DFT-HSE06 gives the (105) facet of Ag3InGa2Se6 (space group I-4) (Ag-terminated, with Se beneath, from the bulk band edges) a surface EA of 4.69 eV.

In experiments on unstrained Co0.75Mn0.25 (alloy, Fm-3m), the saturation moment per atom is 0.5 μB (magnetisation). DFT-PBEsol predicts that MnCo3 (space group P6_3/mmc) (+2% biaxial strain in the (0001) plane, other dimensions held) has a magnetic moment per atom of 0.57 μB per atom.